First-principles data

Compound  Space group  Functional  Result  measured
Sr7Mn4O12  P21/c  r2SCAN+U  VB1–VB2 splitting in the spin channel of the VBM 0.29 eV  -
orthorhombic WB2  #59  BEEF-vdW  volume per atom 9.6 A^3/atom  WB2 (P6/mmm): volume = 8.03 Å³/atom (diffraction)